Reported measurements

## Na3Li3Cr2F12 (Ia-3d, 160 atoms per cell, diffraction)
Experimental results
volume of the unit cell: 1874 Å³

## BaTiO3 (P4mm, 5 atoms per cell, neutron powder diffraction)
Experimental results
volume of the unit cell: 64.35 Å³

## Cu3N (anti-ReO3, Pm-3m, 4 atoms per cell)
Experimental results
volume of the unit cell: 55.61 Å³

## BiFeO3 (R3c, hexagonal axes, 30 atoms per cell, powder XRD)
Experimental results
volume of the unit cell: 373.6 Å³